Reported measurements

CaPtF6 (R-3, hexagonal axes, 24 atoms per cell, diffraction) | experimental | conventional cell volume 351.5 Å³
MnSe (NiAs type, P63/mmc, 4 atoms per cell, powder, 4.2 K, neutron diffraction) | experimental | conventional cell volume 81.71 Å³
CoMnSi (orthorhombic Pnma, Pnma, Z = 4, 300 K, neutron powder diffraction) | experimental | conventional cell volume 148.3 Å³
TaN (Fm-3m, 8 atoms per cell, powder) | experimental | conventional cell volume 81.18 Å³
Ir2Nd (C15 Cu2Mg type, Fd-3m, 24 atoms per cell) | experimental | conventional cell volume 439.8 Å³
K2LiAlF6 (Fm-3m, 40 atoms per cell, diffraction) | experimental | conventional cell volume 482.3 Å³
NiCo2O4 (alloy, Fd-3m, 56 atoms per cell, X-ray powder diffraction) | experimental | conventional cell volume 534.2 Å³
Ni5As2 (hexagonal, P63cm, Z = 6) | experimental | conventional cell volume 499.8 Å³
VRh3 (Pm-3m, Z = 1, diffraction) | experimental | conventional cell volume 54.66 Å³
BaMgSi (P4/nmm, 6 atoms per cell, diffraction) | experimental | conventional cell volume 167.3 Å³
Y7FeI12 (R-3, hexagonal axes, 60 atoms per cell, single crystal, single-crystal X-ray diffraction) | experimental | conventional cell volume 2176 Å³
Sc2VIr5B2 (Ti3Co5B2 type, P4/mbm, Z = 2, 298 K) | experimental | conventional cell volume 268.9 Å³
ZrTe5 (Cmcm, Z = 4, powder X-ray diffraction) | experimental | conventional cell volume 791.2 Å³
Zr2Ni (CuAl2 type, I4/mcm, Z = 4) | experimental | conventional cell volume 222 Å³
SrHfO3 (perovskite, Pm-3m, 5 atoms per cell, cubic perovskite cell) | experimental | conventional cell volume 67.92 Å³
P3Pb5ClO12 (P63/m, 42 atoms per cell, diffraction) | experimental | conventional cell volume 636 Å³
K6Be4C6O19 (R-3, hexagonal axes, 210 atoms per cell, diffraction) | experimental | conventional cell volume 2961 Å³
ReAgH4C5N2O6 (P21/c, Z = 4, 223 K, diffraction) | experimental | conventional cell volume 967.7 Å³
YbPO4 (xenotime, I41/amd, 24 atoms per cell) | experimental | conventional cell volume 276.5 Å³
AuSn (NiAs type, P63/mmc, Z = 2, composition may deviate from nominal) | experimental | conventional cell volume 88.48 Å³
Eu2GeSe4 (P21, 14 atoms per cell, diffraction) | experimental | conventional cell volume 392.3 Å³
Cu2ZnSnS4 (I-4, Z = 2, single crystal, X-ray diffraction) | experimental | conventional cell volume 323.8 Å³
EuB6 (Pm-3m, 7 atoms per cell, single crystal) | experimental | conventional cell volume 73.28 Å³
TeF4 (P212121, 20 atoms per cell, diffraction) | experimental | conventional cell volume 321.4 Å³